Laboratory data

- Ca2LiCoN2 (P42/mnm, Z = 2, single crystal, 293 K, single-crystal X-ray diffraction): unit cell volume (measured) 187.5 Å³, or 15.63 Å³ per atom
- PbO2 (Pbcn, 12 atoms per cell, diffraction): unit cell volume (measured) 161.9 Å³, or 13.49 Å³ per atom
- ZnGeP2 (I-42d, 16 atoms per cell, single crystal, as-grown, stoichiometric melt, X-ray diffraction): unit cell volume (measured) 319.9 Å³, or 19.99 Å³ per atom
- EuCd2Sb2 (trigonal layered, CaAl2Si2 type, P-3m1, Z = 1, single crystal, 300 K, single-crystal X-ray diffraction): unit cell volume (measured) 148 Å³, or 29.60 Å³ per atom